Simulation summary

| Compound | Space group | Case | Theory | Remark | Result | measured |
|---|---|---|---|---|---|---|
| LaAgSeTe | No. 14 | - | HSE06 | - | computed largest Eg near the Fermi energy 1.237 eV; computed ε(lowest unoccupied) − ε(highest occupied) 1.237 eV | - |
| wurtzite InP | P63mc | Nb substituting for In, 1 in 18 | M05-2X | doubtful: the step to a band edge, which was taken from another method's bands, may not hold here | computed largest Eg near the Fermi energy 3.560 eV; computed ε(lowest unoccupied) − ε(highest occupied) 3.560 eV | InP (P63mc): band gap 1.42 eV (nanostructure, 300 K, photoluminescence) |
| rock-salt InN | Fm-3m | Mg substituting for In, 25% Mg | TM | - | computed largest Eg near the Fermi energy 0.371 eV; computed ε(lowest unoccupied) − ε(highest occupied) 0.000 eV | undoped InN (wurtzite, P63mc): band gap 0.7 eV (298 K, approximate) |
| changchengite (IrBiS) | - | Sn_Bi, 1 out of 16 | HSE06 | - | computed largest Eg near the Fermi energy 1.363 eV; computed ε(lowest unoccupied) − ε(highest occupied) 0.000 eV | - |
| Cd4HgZn3Se8 | No. 8 | V_Cd (q = 0) (site 4 of 4), supercell of 32 atoms | MS2 | - | computed largest Eg near the Fermi energy 0.940 eV; computed ε(lowest unoccupied) − ε(highest occupied) 0.000 eV | - |
| BaThP2O8 | C2/c | Sn substituting for P, 1 in 8 | LC-ωPBE | doubtful | computed largest Eg near the Fermi energy 8.271 eV | - |
| NaAlSe2 | No. 122 | P_Se, 1 out of 16 | PBEsol | - | computed largest Eg near the Fermi energy 1.904 eV; computed ε(lowest unoccupied) − ε(highest occupied) 0.429 eV | - |
| double perovskite CrMn2SbO6 | - | V_Mn (q = 0), supercell of 40 atoms | HSE06 | not the ground state; doubtful | computed largest Eg near the Fermi energy 1.541 eV | - |
| wurtzite ZnS | No. 186 | Sb_Zn, 12.5% Sb-doped | PBEsol | - | computed largest Eg near the Fermi energy 0.726 eV; computed ε(lowest unoccupied) − ε(highest occupied) 0.000 eV | undoped ZnS (2H, P63mc): band gap 3.91 eV (2 K, gap at Gamma) |
| FrRb2Ag3Sb2 | No. 166 | Fr_Rb (q = 0), supercell of 32 atoms | r2SCAN | - | computed largest Eg near the Fermi energy 1.437 eV; computed ε(lowest unoccupied) − ε(highest occupied) 1.437 eV | - |
| In6TeO12 | No. 148 | S_O (2-fold site), 4.17% S-doped | r2SCAN | - | computed largest Eg near the Fermi energy 1.337 eV; computed ε(lowest unoccupied) − ε(highest occupied) 1.337 eV | - |
| Sr4NiO6 | No. 167 | V_Ni (q = 0), supercell of 44 atoms | HSE06 | - | computed largest Eg near the Fermi energy 1.558 eV; computed ε(lowest unoccupied) − ε(highest occupied) 0.470 eV; total magnetic moment per cell 4 μB; maximum local spin moment 0.608 μB | - |
| Ga5Al3P5As3 | No. 1 | - | DD-r²SCANH | - | computed largest Eg near the Fermi energy 1.170 eV; computed ε(lowest unoccupied) − ε(highest occupied) 1.170 eV | - |
| galena (PbS) | No. 225 | Ca_Pb, 1 out of 27 | r2SCAN | - | computed largest Eg near the Fermi energy 0.813 eV; computed ε(lowest unoccupied) − ε(highest occupied) 0.813 eV | undoped PbS (Fm-3m): band gap 0.41 eV (powder, diffuse reflectance) |
| stannite Cu2CdSnSe4 | - | - | HISS | doubtful | computed largest Eg near the Fermi energy 1.217 eV | band gap 0.94 eV (stannite, 300 K, direct, average or recommended value) |
| Cd2Sn3ZnO6 | No. 8 | Cd_Sn (q = 0) (site 3 of 3), supercell of 24 atoms | rVV10 | doubtful: it relaxed to a cell whose proportions differ from the given one's by over 8% | computed largest Eg near the Fermi energy 0.290 eV; computed ε(lowest unoccupied) − ε(highest occupied) 0.000 eV | - |
| PtSSe | - | sheet | TASK | - | computed largest Eg near the Fermi energy 1.970 eV; computed ε(lowest unoccupied) − ε(highest occupied) 1.970 eV | - |
| Zn3Al2Zr3N8 | No. 8 | - | HSE06 | - | computed largest Eg near the Fermi energy 2.814 eV; computed ε(lowest unoccupied) − ε(highest occupied) 2.814 eV | - |
| CsCl2 | I4/mmm | Ba substituting for Cs, 1 in 10 | B1WC | - | computed largest Eg near the Fermi energy 2.232 eV; computed ε(lowest unoccupied) − ε(highest occupied) 2.232 eV; total magnetic moment per cell 1 μB; maximum local spin moment 0.390 μB | - |
| Ca2MnSbO6 | No. 12 | - | HSEsol | not the ground state | computed largest Eg near the Fermi energy 2.314 eV; computed ε(lowest unoccupied) − ε(highest occupied) 2.314 eV; maximum local spin moment 3.486 μB | - |
| Ga3Al3N4P2 | No. 115 | N_P (q = 0), supercell of 48 atoms | r²SCANh | - | computed largest Eg near the Fermi energy 0.960 eV; computed ε(lowest unoccupied) − ε(highest occupied) 0.960 eV | - |
| NdSeF | No. 129 | - | HSE06 | - | computed largest Eg near the Fermi energy 1.614 eV; computed ε(lowest unoccupied) − ε(highest occupied) 1.614 eV; maximum local spin moment 2.950 μB | - |
| RbAlS2 | C2 | neutral Rb vacancy, 32-atom cell | HSE06 | - | computed largest Eg near the Fermi energy 4.106 eV; computed ε(lowest unoccupied) − ε(highest occupied) 0.000 eV; maximum local spin moment 0.085 μB | - |
| GaNbO4 | I-4 | Mo substituting for Nb, 1 in 4 | N12-SX | - | computed largest Eg near the Fermi energy 3.418 eV; computed ε(lowest unoccupied) − ε(highest occupied) 2.666 eV; total magnetic moment per cell 1 μB; maximum local spin moment 0.721 μB | - |
| Mg2Zn4Se3Te3 | Cm | - | LDA | - | computed largest Eg near the Fermi energy 1.042 eV; computed ε(lowest unoccupied) − ε(highest occupied) 1.042 eV | - |
| ordered Ge0.375Si0.625 | No. 10 | P_Si (site 3 of 5), 1 out of 20 | HSE06 | - | computed largest Eg near the Fermi energy 0.454 eV; computed ε(lowest unoccupied) − ε(highest occupied) 0.000 eV | - |
| K3Ag3Sb2 | No. 166 | As_Sb, 1 out of 8 | HISS+SOC | - | computed largest Eg near the Fermi energy 1.835 eV; computed ε(lowest unoccupied) − ε(highest occupied) 1.835 eV | - |
| MnCr2Se4 | No. 2 | V_Mn (q = 0), supercell of 28 atoms | r2SCAN | doubtful: the moment doesn't fit the electron count, so bands are partly filled on this k-mesh | computed largest Eg near the Fermi energy 0.471 eV; computed ε(lowest unoccupied) − ε(highest occupied) 0.000 eV | - |
| B1 AlN | - | Fe_Al, 1 out of 16 | HSE06 | doubtful: the run may have ended in a false, metastable or unconverged electronic or spin state | computed largest Eg near the Fermi energy 1.645 eV; computed ε(lowest unoccupied) − ε(highest occupied) 1.625 eV; total magnetic moment per cell 1 μB; maximum local spin moment 1.023 μB | undoped AlN (phase not stated): band gap 6.2 eV (298 K, second group's measurement, ±0.1 eV, optical absorption) |
| columbite-type SnO2 | - | Y_Sn, 1 out of 8 | HSE06 | - | computed largest Eg near the Fermi energy 2.485 eV; computed ε(lowest unoccupied) − ε(highest occupied) 0.295 eV; total magnetic moment per cell 1 μB; maximum local spin moment 0.376 μB | SnO2 (Pbcn): band gap 3.74 eV (film, optical transmission) |
| tetragonal zircon BiVO4 | No. 141 | - | HSE06 | - | computed largest Eg near the Fermi energy 3.698 eV; computed ε(lowest unoccupied) − ε(highest occupied) 3.698 eV | - |
| SrBPO5 | No. 152 | V_O (q = 0) (next to 2 B), supercell of 24 atoms | r2SCAN | - | computed largest Eg near the Fermi energy 5.254 eV; computed ε(lowest unoccupied) − ε(highest occupied) 5.254 eV | - |